Computed values

Ga₂Fe₄Mn₂C (P4/mmm, No. 123), Pb-on-Ga substitution (Pb_Ga), 25% Pb-doped by N12 -> average DOS within approximately ±0.4 eV of the Fermi level 0.889 states/eV per atom, near-EF spin polarization -39.54 %, total spin moment per cell 24.16 Bohr magnetons, highest spin magnetic moment among all atomic sites 2.199 Bohr magnetons
C₈H₁₉AlCl₂N₂ (P2₁, No. 4) by r2SCAN+rVV10 -> C44 8.2 GPa, C55 4.0 GPa, C66 3.9 GPa, C15 -0.8 GPa, C25 -0.9 GPa, C35 -0.2 GPa
ZnPt₂Sc (I4/mmm, No. 139), -2.25% strain along the [100] axis, no transverse cell relaxation by optB86b-vdW -> average DOS within approximately ±0.2 eV of the Fermi level 0.293 states/eV per atom, average vF 7.334 10⁵ m/s
Na2LiHoCl6 (R3) by r2SCAN+rVV10 (remark: 4f levels left out) -> energy above the ground-state hull 12 meV per atom, density 3.01 g/cm^3
double perovskite MoMgBa₂O₆, Dy-on-Ba substitution (Dy_Ba) by DFT-HSE06 (remark: further charges may be stable; 4f levels left out) -> E(+/0) - E_VBM 2.97 eV, E_CBM - E(+/0) 0.48 eV
rhombohedral YOF (R3̄m, No. 166), O vacancy (V_O) by r2SCAN with HSE06 band edges (remark: further charges may be stable) -> zero-phonon line energy E_ZPL for capture of a hole by the defect with charge +1 4.39 eV, lattice reorganization energy λ (h⁺ capture, initial q = +1) 1.87 eV, avg. phonon energy (h⁺ capture at q = +1) 41 meV, Huang–Rhys factor (lower bound) for hole capture in the +1 charge state 45.5, classical barrier height Eb for nonradiative h⁺ capture at q = +1 0.85 eV, peak emission energy Eem for hole capture at charge +1 (if radiative) 2.52 eV
Al₃Ni₂Zr (P6/mmm, No. 191) by DFT-r2SCAN -> B0 148 GPa
ZnAgPtLa₂ (P2₁/m, No. 11) by DFT-r2SCAN -> ε1 at 633 nm -5.9, imaginary part of the dielectric function at 633 nm 15
(110) AlLiSi surface (F4̄3m, No. 216), AlLiSi-terminated, with AlLiSi beneath by DFT-r2SCAN -> E_surf 0.93 J/m2
SrCO₃ (R3m, No. 160), uniaxially strained by -1.5% along [0001] by SCAN -> volume per atom 12.5 Å3/atom [lab value: unstrained SrCO3 (Pnma): volume 12.84 Å³/atom (diffraction)]
CsPb2ScBr8 (P-1) by r2SCAN+rVV10 -> energy above the ground-state hull 30 meV per atom, cohesive energy per atom 3.44 eV/atom, density 4.99 g/cm^3, formation energy with SOC -1.476 eV/atom
C6H6BrFeNO3S2 (P21/c) by r2SCAN+rVV10 -> energy above the ground-state hull 263 meV per atom, cohesive energy per atom 4.68 eV/atom, density 2.13 g/cm^3
triclinic WO3 (P-1), Ru on W's site by the study of a defect (r2SCAN, against HSE06's band edges) -> mid-gap defect formation energy in the most favourable chemical-potential limit 2.01 eV
Ti4ZnSn (C2/m) by DFT-r2SCAN (remark: metallic, and in good metals electrons carry most of the heat) -> B/G 1.75, longitudinal sound velocity vL 5.76 km/s, shear wave velocity 3.28 km/s, average acoustic velocity 3.64 km/s, Debye characteristic temperature 420 K, theoretical minimum κL 1.0 W/(m·K)
Rh₃TbB₂ (P6/mmm, No. 191) by DFT-r2SCAN -> volume per atom 13.1 Å3/atom
OsCrBiO₆ (P3̄1c, No. 163) by r2SCAN+U -> magnitude of the Cr spin magnetic moment with spin-orbit coupling 2.32 Bohr magnetons, magnitude of the Os spin magnetic moment with spin-orbit coupling 0.81 Bohr magnetons